r²SCAN+D3(BJ) gives ordered GaSe0.5S0.5 (#160) (-0.5% uniaxial strain along [1-100]) a softest optical mode frequency at q = 0 (negative if unstable) of 20.08 cm^-1.

r²SCAN predicts that MgPb3Sn2Te6 (#156) has a softest optical mode frequency at q = 0 (negative if unstable) of 21.84 cm^-1.

HSE06 predicts that Br3Fr2I2K3 (#12) has a softest optical mode frequency at q = 0 (negative if unstable) of 21.85 cm^-1.

PBEsol gives trigonal silver fulminate (AgCNO) (#148) a softest optical mode frequency at q = 0 (negative if unstable) of 20.42 cm^-1, an ε∞ (isotropic average) of 3.801, a mean long-wavelength refractive index of 1.950 and a birefringence (ne − no) of 0.355.

PET-OMat-S+D3(BJ) (machine-learned potential) gives K2Se4TlV (#121) (+2% uniaxial strain along [001], other dimensions held) a softest optical mode frequency at q = 0 (negative if unstable) of 38.82 cm^-1.

r²SCAN+D3(BJ) gives SSe5Sn3 (#156) (on the lattice of Pt3SSe5) a softest optical mode frequency at q = 0 (negative if unstable) of 45.77 cm^-1.

MACE-MPA-0 (machine-learned potential) gives Ti4AlSiC2 (P-6m2) a softest optical mode frequency at q = 0 (negative if unstable) of 99.15 cm^-1.

r²SCAN predicts that Pb7Se5Te2 (#166) has a softest optical mode frequency at q = 0 (negative if unstable) of 11.66 cm^-1.

r²SCAN gives A15 V3Si (Pm-3n) (+0.8% uniaxial strain along [111]) a softest optical mode frequency at q = 0 (negative if unstable) of 99.81 cm^-1.

r²SCAN predicts that CdHgSeTe (R3m) has a softest optical mode frequency at q = 0 (negative if unstable) of 19.48 cm^-1.

LDA gives La3OY (#221) (at 1.5 GPa) a softest optical mode frequency at q = 0 (negative if unstable) of 91.29 cm^-1.

r²SCAN gives F6Na8S (#148) a softest optical mode frequency at q = 0 (negative if unstable) of 66.56 cm^-1.

PBEsol predicts that Cl6CsGeTl (#149) has a softest optical mode frequency at q = 0 (negative if unstable) of 12.58 cm^-1, an ε∞ (isotropic average) of 3.259 and a mean long-wavelength refractive index of 1.805.

PBEsol predicts that Cr2FeAl (Pmmm) (+1.2% biaxial strain in the (001) plane) (remark: doubtful) has a softest optical mode frequency at q = 0 (negative if unstable) of 140.3 cm^-1.

r²SCAN predicts that CNb2Zn (#194) (-1% biaxial strain in the (10-10) plane) has a softest optical mode frequency at q = 0 (negative if unstable) of 70.54 cm^-1.

HSE06 predicts that Sn2TaV (#107) has a softest optical mode frequency at q = 0 (negative if unstable) of 50.29 cm^-1.

PBEsol gives hexagonal chromium disilicide a softest optical mode frequency at q = 0 (negative if unstable) of 205.4 cm^-1, a κl,avg (300 K) of 25.30 W/mK, a phonon thermal conductivity perpendicular to the c-axis at 300 K of 22.63 W/mK, a lattice contribution to the c-axis thermal conductivity at 300 K of 30.63 W/mK and a mean κ_lat of the monoisotopic crystal at T = 300 K of 26.78 W/mK. When it is measured, the thermal conductivity is 6.28 W/(m K), the thermal conductivity is 10.5 W/(m K) (single crystal, in the basal plane, 300 K, less the electrons' part) and the thermal conductivity is 14.5 W/(m K) (single crystal, along c, 300 K, less the electrons' part).

r²SCAN gives Fe2Nb9Ru (#12) (+2% biaxial strain in the (001) plane, other dimensions held) a softest optical mode frequency at q = 0 (negative if unstable) of 94.77 cm^-1.

HSE06 gives AlInLaSr (#99) a softest optical mode frequency at q = 0 (negative if unstable) of 81.85 cm^-1.

PBEsol gives Al3Hf2Ni (#166) a softest optical mode frequency at q = 0 (negative if unstable) of 110.1 cm^-1.

LDA predicts that rock salt lead monoselenide (+1.2% biaxial strain in the (110) plane) has a softest optical mode frequency at q = 0 (negative if unstable) of 36.37 cm^-1.

BEEF-vdW predicts that Sc3In2N5 (R-3m) has a softest optical mode frequency at q = 0 (negative if unstable) of 80.87 cm^-1.

PBEsol predicts that Rh2Si2Zn (#127) has a softest optical mode frequency at q = 0 (negative if unstable) of -55.25 cm^-1.

PBEsol gives Ga2InSe2 (#160) a softest optical mode frequency at q = 0 (negative if unstable) of 71.73 cm^-1.

GAM predicts that chalcopyrite CdGeAs2 (I-42d) has a softest optical mode frequency at q = 0 (negative if unstable) of 47.59 cm^-1.

HSE06 gives MgTiGa2 (P4/mmm) (+1.6% uniaxial strain along [001]) a softest optical mode frequency at q = 0 (negative if unstable) of 151.4 cm^-1.

MACE-MPA-0 (machine-learned potential) predicts that Be3Cd2Se5 (#119) has a softest optical mode frequency at q = 0 (negative if unstable) of 38.20 cm^-1.

optB88-vdW gives ThSi2-type YSi2 (I41/amd) a softest optical mode frequency at q = 0 (negative if unstable) of 91.24 cm^-1.

PET-OMat-S (machine-learned potential) gives PS4Sb3Tl4 (#8) a softest optical mode frequency at q = 0 (negative if unstable) of 15.80 cm^-1.

r²SCAN gives NaYBi2O6 (R3) (on the lattice of NaScBi2O6) a softest optical mode frequency at q = 0 (negative if unstable) of 123.0 cm^-1, an ε∞ (isotropic average) of 5.843 and a mean long-wavelength refractive index of 2.417.

PBEsol predicts that ordered Mg0.6Zn0.4S0.6Se0.4 (#160) (-2.25% uniaxial strain along [1-100]) has a softest optical mode frequency at q = 0 (negative if unstable) of 30.35 cm^-1, an ε∞ (isotropic average) of 5.272 and a mean long-wavelength refractive index of 2.296.

PET-OMat-S (machine-learned potential) gives ordered Mg0.375Cd0.625S0.625Te0.375 (#156) a softest optical mode frequency at q = 0 (negative if unstable) of 13.87 cm^-1, a κl,avg (300 K) of 2.365 W/mK, a phonon thermal conductivity perpendicular to the c-axis at 300 K of 3.023 W/mK, a lattice contribution to the c-axis thermal conductivity at 300 K of 1.048 W/mK and a mean κ_lat of the monoisotopic crystal at T = 300 K of 2.411 W/mK.